First-principles data

| Formula | Symmetry | System | Method | Volume per atom [A^3/atom] | measured |
|---|---|---|---|---|---|
| Pb3Te2Se | P-3m1 | - | r2SCAN+rVV10 | 32.3 | - |
| wurtzite AlN | - | -2.25% biaxial strain in the (0001) plane | MEAM (force field) | 10.2 | unstrained AlN (P63mc): volume 10.43 Å³/atom (diffraction) |
| Mg3SbAsP4 | P-43m, #215 | - | r2SCAN meta-GGA | 24.0 | - |
| RuOsP8 | P2_1, #4 | - | r2SCAN meta-GGA | 15.8 | - |
| Mo2AuGeC | P3m1 | - | DFT (PBE) | 14.7 | - |
| Cs2Cr2Cl5F | C2 | - | r2SCAN+U+rVV10 | 26.1 | - |
| LaAuGe | P6_3mc, #186 | - | r2SCAN meta-GGA | 23.9 | volume 23.45 Å³/atom (diffraction) |
| NiTcO3 | R32, #155 | - | r2SCAN+U | 10.5 | - |
| LuHfNbO6 | Pc, #7 | - | DFT (PBE) | 12.2 | - |
| Ca2CdAs2 | Cmc2_1, #36 | - | r2SCAN meta-GGA | 25.5 | volume 25.44 Å³/atom (296 K, diffraction) |
| KLaTi2O6 | P4/mmm | - | r2SCAN+U | 12.0 | - |
| double perovskite Pb2MgTeO6 | Fm-3m, #225 | - | DFT (PBE) | 13.2 | volume 12.72 Å³/atom (diffraction) |
| AgBiP2Se6 | P312 | - | HSE06 hybrid DFT | 30.2 | AgBiP2Se6 (R-3): volume 25.30 Å³/atom (293 K, diffraction) |
| NaCl-type LaP | - | - | r2SCAN meta-GGA | 28.0 | volume 27.18 Å³/atom (diffraction) |
| zinc-blende HgTe | - | - | DFT-LDA | 33.9 | volume 33.70 Å³/atom (diffraction) |
| Rb3AuS2 | R-3c, #167 | - | r2SCAN+rVV10 | 34.7 | - |
| rock-salt HfC | Fm-3m | at 8 GPa | PET-MAD-S 1.6 (machine-learned potential) | 12.1 | - |
| D022 TiAl3 | - | - | DFT (PBE) | 15.9 | - |
| CaF2 | Fm-3m, #225 | - | PBE+D3(BJ) | 13.7 | volume 13.59 Å³/atom (diffraction) |
| InSiAsO6 | P312, #149 | - | r2SCAN meta-GGA | 10.0 | - |
| Heusler ZrAu2In | Fm-3m | - | PET-OMAD-S (machine-learned potential) | 18.9 | volume 19.05 Å³/atom (diffraction) |
| γ-Mg2GeO4 | - | +1.5% biaxial strain in the (001) plane | PET-MAD-S 1.6 (machine-learned potential) | 10.2 | unstrained Mg2GeO4 (Fd-3m): volume 10.01 Å³/atom (diffraction) |
| γ-VH2 | - | -1% biaxial strain in the (001) plane | PET-OMat-S (machine-learned potential) | 6.2 | unstrained VH2 (Fm-3m): volume 6.49 Å³/atom (diffraction) |
| BaAuSb | P6_3/mmc, #194 | - | DFT (PBE) | 31.8 | volume 30.23 Å³/atom (diffraction) |
| RaGaAl | P-6m2, #187 | - | DFT (PBEsol) | 30.4 | - |
| Sn3PbO8 | Immm, #71 | - | DFT (PBEsol) | 12.7 | - |
| CsInBr2 | Pmc2_1, #26 | - | r2SCAN+rVV10 | 35.7 | - |
| Nb5W | Cmmm, #65 | - | B3LYP | 17.9 | - |
| Na3ZrF6 | C2/m, #12 | - | r2SCAN meta-GGA | 14.1 | - |
| Ca2CoMoO6 | R3 | - | r2SCAN+U | 11.7 | - |
| BaSr3As2 | P-3m1 | - | r2SCAN meta-GGA | 47.6 | - |
| Sr2PtSi3 | Fmmm | - | r2SCAN meta-GGA | 23.1 | - |